Laboratory data

compound & method & value [cal/g-atom] \\
\hline
Ag (Fm-3m, 1200 K): Enthalpy of mixing of the fcc Ag-Pd solid solution with 70 at.% Pd at 1200 K, per mole of alloy atoms, from pure solid Ag and Pd (negative is exothermic) & experiment & -850 \\